1. orthorhombic AuGeSi in Amm2, No. 38: DFT (r2SCAN) energy above hull (E_hull) 84 meV atom⁻¹, atomisation energy per atom 3.91 eV/atom, electronic DOS g(EF) 0.16 per eV per atom, unrenormalised electronic heat capacity coefficient 1.14 mJ/(mol K²), density 7.68 g/cm³, spin-orbit-corrected formation energy per atom 0.065 eV/atom
2. R1 phase of ZnAu3: DFT (r2SCAN) energy above hull (E_hull) 0.0 meV atom⁻¹, atomisation energy per atom 3.08 eV/atom, electronic DOS g(EF) 0.20 per eV per atom, unrenormalised electronic heat capacity coefficient 1.92 mJ/(mol K²), density 16.38 g/cm³, spin-orbit-corrected formation energy per atom -0.157 eV/atom
3. hexagonal Fe3W2Sb in P63/mmc, No. 194: PBEsol+DMFT γ 69.54 mJ/(mol K²)
4. tetragonal Ti3Se in P42/n, No. 86: DFT (r2SCAN) energy above hull (E_hull) 2 meV atom⁻¹, atomisation energy per atom 4.85 eV/atom, electronic DOS g(EF) 0.68 per eV per atom, unrenormalised electronic heat capacity coefficient 6.40 mJ/(mol K²), density 5.69 g/cm³
5. In2Rh in I4/mcm: PBEsol+DMFT γ 3.801 mJ/(mol K²)
6. Zn3As2O6 in P21/c: self-consistent phonons (a learned potential corrected by r2SCAN, on DFT's structure as the potential relaxed it when warm) temperature above which the structure is dynamically stable by SCPH with a machine-learning potential corrected to r2SCAN 0.0 K, σ^A (300 K, SCPH, r2SCAN-corrected MLIP, no zero-point motion) 0.24, lowest cell-doubling ω_static (SCPH, 300 K, r2SCAN-corrected MLP) 28 cm-1, static frequency of the lowest Γ-point optical phonon at 300 K from SCPH with an r2SCAN-corrected potential 28 cm-1, lowest static phonon frequency in the supercell at 300 K (SCPH, r2SCAN-corrected potential) 28 cm-1, lattice vibrational entropy at T = 300 K (SCPH, ML force field corrected to r2SCAN) 251 J/(mol K)
7. orthorhombic titanium nickel tin (TiNiSn) in Pnma, No. 62: DFT (r2SCAN) energy above hull (E_hull) 232 meV atom⁻¹, atomisation energy per atom 4.55 eV/atom, electronic DOS g(EF) 0.69 per eV per atom, unrenormalised electronic heat capacity coefficient 4.92 mJ/(mol K²), density 7.56 g/cm³, spin-orbit-corrected formation energy per atom -0.349 eV/atom; vs experiment: TiNiSn (AgAsMg type, F-43m): density 7.14 g/cm³ (powder, X-ray density)
8. cubic palladium (Pd) in Fm-3m, No. 225: DFT (LDA) directionally averaged linear coefficient of thermal expansion (CTE) at 300 K 9.679 ×10⁻⁶ K⁻¹, Grüneisen constant γ at 300 K 2.246, heat capacity at 300 K under constant pressure 25.46 J/(mol K), entropy at 298.15 K 35.24 J/(mol K); vs experiment: linear thermal expansion coefficient 11.1 10⁻⁶/K (fcc, 293 to 373 K), Grüneisen parameter 2.23 (derived from expansion, compressibility and heat capacity), heat capacity 25.9 J/(mol K) (273 to 373 K), standard entropy 37.6 J/(mol K) (298.15 K, evaluated compilation)